{"compound": "Y5Bi3", "space_group": "Pnma", "measured": "volume = 28.87 Å³/atom (diffraction)", "method": "r²SCAN+rVV10", "volume [Å³ per atom]": 29.2}
{"compound": "W2CoAg", "space_group": "Pmm2", "system": "at 4 GPa", "method": "PBEsol", "volume [Å³ per atom]": 14.1}
{"compound": "CaTl2Po4", "space_group": "I4/mmm, #139", "method": "PBEsol", "volume [Å³ per atom]": 34.7}
{"compound": "Tl2MoO6", "space_group": "P21/c, #14", "method": "r2SCAN", "volume [Å³ per atom]": 13.5}